We ran r2SCAN+rVV10 on Sr2N (space group R-3m) (remark: metallic, and in good metals electrons carry most of the heat) and found that its electronic thermal conductivity by Wiedemann Franz at 300 K (r2SCAN) is 87 W/(m K), its bulk over shear modulus is 2.51, its longitudinal sound speed is 3.47 km/s, its transverse sound speed is 1.77 km/s, its mean sound speed is 1.98 km/s, its Debye temperature is 192 K and its minimum lattice thermal conductivity is 0.41 W/(m K).
We ran r2SCAN on NbVW2 (space group F-43m) (remark: metallic, and in good metals electrons carry most of the heat) and found that its electronic thermal conductivity by Wiedemann Franz at 300 K is 92 W/(m K), its bulk over shear modulus is 3.62, its longitudinal sound speed is 5.01 km/s, its transverse sound speed is 2.25 km/s, its mean sound speed is 2.54 km/s, its Debye temperature is 302 K and its minimum lattice thermal conductivity is 0.84 W/(m K).
We ran r2SCAN on Zr4AlC2P (space group P-6m2) (remark: metallic, and in good metals electrons carry most of the heat) and found that its electronic thermal conductivity by Wiedemann Franz at 300 K (PBEsol) is 21 W/(m K), its bulk over shear modulus is 1.44, its longitudinal sound speed is 7.14 km/s, its transverse sound speed is 4.29 km/s, its mean sound speed is 4.75 km/s, its Debye temperature is 554 K and its minimum lattice thermal conductivity is 1.3 W/(m K).
When Ti4Mo3Cu (space group Pmmm) is calculated with r2SCAN (remark: metallic, and in good metals electrons carry most of the heat), the electronic thermal conductivity by Wiedemann Franz at 300 K is 21 W/(m K), the bulk over shear modulus is 3.54, the longitudinal sound speed is 5.62 km/s, the transverse sound speed is 2.55 km/s, the mean sound speed is 2.87 km/s, the Debye temperature is 344 K and the minimum lattice thermal conductivity is 0.96 W/(m K).
We ran r2SCAN on LaZn3Ge (space group Cmcm) (remark: metallic, and in good metals electrons carry most of the heat) and found that its electronic thermal conductivity by Wiedemann Franz at 300 K is 35 W/(m K), its bulk over shear modulus is 1.69, its longitudinal sound speed is 4.57 km/s, its transverse sound speed is 2.63 km/s, its mean sound speed is 2.92 km/s, its Debye temperature is 325 K and its minimum lattice thermal conductivity is 0.76 W/(m K).
We ran r2SCAN on MgTi2C (space group P63/mmc) (remark: metallic, and in good metals electrons carry most of the heat) and found that its electronic thermal conductivity by Wiedemann Franz at 300 K is 37 W/(m K), its bulk over shear modulus is 2.35, its longitudinal sound speed is 6.75 km/s, its transverse sound speed is 3.52 km/s, its mean sound speed is 3.94 km/s, its Debye temperature is 470 K and its minimum lattice thermal conductivity is 1.2 W/(m K).
When Sc4C2SbSe (space group P-6m2) is calculated with r2SCAN (remark: metallic, and in good metals electrons carry most of the heat), the electronic thermal conductivity by Wiedemann Franz at 300 K (PBEsol + spin-orbit coupling) is 12 W/(m K), the bulk over shear modulus is 1.53, the longitudinal sound speed is 6.61 km/s, the transverse sound speed is 3.91 km/s, the mean sound speed is 4.33 km/s, the Debye temperature is 499 K and the minimum lattice thermal conductivity is 1.2 W/(m K).
When Ti4GaSiN2 (space group P-6m2) is calculated with r2SCAN (remark: metallic, and in good metals electrons carry most of the heat), the electronic thermal conductivity by Wiedemann Franz at 300 K is 26 W/(m K), the bulk over shear modulus is 1.53, the longitudinal sound speed is 8.05 km/s, the transverse sound speed is 4.76 km/s, the mean sound speed is 5.27 km/s, the Debye temperature is 675 K and the minimum lattice thermal conductivity is 1.8 W/(m K).
We ran r2SCAN on face-centered cubic Ag (remark: metallic, and in good metals electrons carry most of the heat) and found that its electronic thermal conductivity by Wiedemann Franz at 300 K is 410 W/(m K), its bulk over shear modulus is 3.52, its longitudinal sound speed is 3.70 km/s, its transverse sound speed is 1.68 km/s, its mean sound speed is 1.89 km/s, its Debye temperature is 218 K and its minimum lattice thermal conductivity is 0.59 W/(m K). In the lab, it shows a longitudinal speed of sound of 3704 m/s (293 K), a transverse speed of sound of 1610 m/s (298 K), a mean speed of sound of 1.817 km/s (Debye average of CRC Handbook measured speeds) and a Debye temperature of 215 K (fcc).
When TaWAl2 (space group Pm) is calculated with r2SCAN (remark: metallic, and in good metals electrons carry most of the heat), the electronic thermal conductivity by Wiedemann Franz at 300 K (PBEsol) is 46 W/(m K), the bulk over shear modulus is 2.16, the longitudinal sound speed is 5.21 km/s, the transverse sound speed is 2.79 km/s, the mean sound speed is 3.11 km/s, the Debye temperature is 369 K and the minimum lattice thermal conductivity is 0.95 W/(m K).
We ran r2SCAN on PdCuIn4 (space group I422) (remark: metallic, and in good metals electrons carry most of the heat) and found that its electronic thermal conductivity by Wiedemann Franz at 300 K is 62 W/(m K), its bulk over shear modulus is 3.64, its longitudinal sound speed is 3.61 km/s, its transverse sound speed is 1.62 km/s, its mean sound speed is 1.83 km/s, its Debye temperature is 201 K and its minimum lattice thermal conductivity is 0.52 W/(m K).
When TaPt (space group P4/mmm) is calculated with r2SCAN (remark: metallic, and in good metals electrons carry most of the heat), the electronic thermal conductivity by Wiedemann Franz at 300 K is 73 W/(m K), the bulk over shear modulus is 2.08, the longitudinal sound speed is 4.76 km/s, the transverse sound speed is 2.58 km/s, the mean sound speed is 2.88 km/s, the Debye temperature is 339 K and the minimum lattice thermal conductivity is 0.86 W/(m K).
We ran r2SCAN on Ti5TaC6 (space group C2/m) (remark: metallic, and in good metals electrons carry most of the heat) and found that its electronic thermal conductivity by Wiedemann Franz at 300 K is 55 W/(m K), its bulk over shear modulus is 1.32, its longitudinal sound speed is 9.16 km/s, its transverse sound speed is 5.63 km/s, its mean sound speed is 6.21 km/s, its Debye temperature is 850 K and its minimum lattice thermal conductivity is 2.4 W/(m K).
We ran r2SCAN on BaMg2AgGe (space group I4mm) (remark: metallic, and in good metals electrons carry most of the heat) and found that its electronic thermal conductivity by Wiedemann Franz at 300 K is 32 W/(m K), its bulk over shear modulus is 1.72, its longitudinal sound speed is 4.10 km/s, its transverse sound speed is 2.35 km/s, its mean sound speed is 2.61 km/s, its Debye temperature is 264 K and its minimum lattice thermal conductivity is 0.56 W/(m K).
We ran r2SCAN on PdIn (space group P213) (remark: metallic, and in good metals electrons carry most of the heat) and found that its electronic thermal conductivity by Wiedemann Franz at 300 K is 60 W/(m K), its bulk over shear modulus is 3.42, its longitudinal sound speed is 4.10 km/s, its transverse sound speed is 1.88 km/s, its mean sound speed is 2.12 km/s, its Debye temperature is 241 K and its minimum lattice thermal conductivity is 0.64 W/(m K).
We ran r2SCAN on Sc2Mg2Au3Zn (space group P-4m2) (remark: metallic, and in good metals electrons carry most of the heat) and found that its electronic thermal conductivity by Wiedemann Franz at 300 K is 41 W/(m K), its bulk over shear modulus is 2.53, its longitudinal sound speed is 4.04 km/s, its transverse sound speed is 2.05 km/s, its mean sound speed is 2.30 km/s, its Debye temperature is 261 K and its minimum lattice thermal conductivity is 0.66 W/(m K).
We ran r2SCAN on Y2Mg2Ru (space group I4/mmm) (remark: metallic, and in good metals electrons carry most of the heat) and found that its electronic thermal conductivity by Wiedemann Franz at 300 K is 60 W/(m K), its bulk over shear modulus is 1.75, its longitudinal sound speed is 4.61 km/s, its transverse sound speed is 2.62 km/s, its mean sound speed is 2.92 km/s, its Debye temperature is 302 K and its minimum lattice thermal conductivity is 0.66 W/(m K).
When cubic Laves phase ZrZn2 is calculated with r2SCAN (remark: metallic, and in good metals electrons carry most of the heat), the electronic thermal conductivity by Wiedemann Franz at 300 K (PBEsol) is 21 W/(m K), the bulk over shear modulus is 1.55, the longitudinal sound speed is 5.33 km/s, the transverse sound speed is 3.14 km/s, the mean sound speed is 3.48 km/s, the Debye temperature is 406 K and the minimum lattice thermal conductivity is 0.99 W/(m K). When it is measured, the Debye temperature is 327 K (cubic Laves, MgCu2 type, calorimetric, low-temperature heat capacity).
We ran r2SCAN on BaMg2GaSi (space group I4mm) (remark: metallic, and in good metals electrons carry most of the heat) and found that its electronic thermal conductivity by Wiedemann Franz at 300 K is 33 W/(m K), its bulk over shear modulus is 1.24, its longitudinal sound speed is 5.09 km/s, its transverse sound speed is 3.18 km/s, its mean sound speed is 3.50 km/s, its Debye temperature is 357 K and its minimum lattice thermal conductivity is 0.75 W/(m K).
When CaGe (space group Cmcm) is calculated with r2SCAN (remark: metallic, and in good metals electrons carry most of the heat), the electronic thermal conductivity by Wiedemann Franz at 300 K is 20 W/(m K), the bulk over shear modulus is 1.37, the longitudinal sound speed is 5.18 km/s, the transverse sound speed is 3.15 km/s, the mean sound speed is 3.48 km/s, the Debye temperature is 356 K and the minimum lattice thermal conductivity is 0.75 W/(m K).
When LaIr2 (space group Fd-3m) is calculated with r2SCAN (remark: metallic, and in good metals electrons carry most of the heat), the electronic thermal conductivity by Wiedemann Franz at 300 K is 14 W/(m K), the bulk over shear modulus is 2.74, the longitudinal sound speed is 4.27 km/s, the transverse sound speed is 2.12 km/s, the mean sound speed is 2.38 km/s, the Debye temperature is 265 K and the minimum lattice thermal conductivity is 0.66 W/(m K).
We ran r2SCAN on Co3CuN (space group Pm-3m) (remark: metallic, and in good metals electrons carry most of the heat) and found that its electronic thermal conductivity by Wiedemann Franz at 300 K (PBEsol) is 16 W/(m K), its bulk over shear modulus is 2.14, its longitudinal sound speed is 6.53 km/s, its transverse sound speed is 3.50 km/s, its mean sound speed is 3.91 km/s, its Debye temperature is 535 K and its minimum lattice thermal conductivity is 1.6 W/(m K).
When CrIr3 (space group Pm-3m) is calculated with r2SCAN (remark: metallic, and in good metals electrons carry most of the heat), the electronic thermal conductivity by Wiedemann Franz at 300 K (PBEsol) is 87 W/(m K), the bulk over shear modulus is 1.44, the longitudinal sound speed is 5.66 km/s, the transverse sound speed is 3.40 km/s, the mean sound speed is 3.76 km/s, the Debye temperature is 467 K and the minimum lattice thermal conductivity is 1.2 W/(m K).
When SrCu2Ga (space group R-3m) is calculated with r2SCAN (remark: metallic, and in good metals electrons carry most of the heat), the electronic thermal conductivity by Wiedemann Franz at 300 K is 51 W/(m K), the bulk over shear modulus is 2.13, the longitudinal sound speed is 4.16 km/s, the transverse sound speed is 2.23 km/s, the mean sound speed is 2.49 km/s, the Debye temperature is 270 K and the minimum lattice thermal conductivity is 0.64 W/(m K).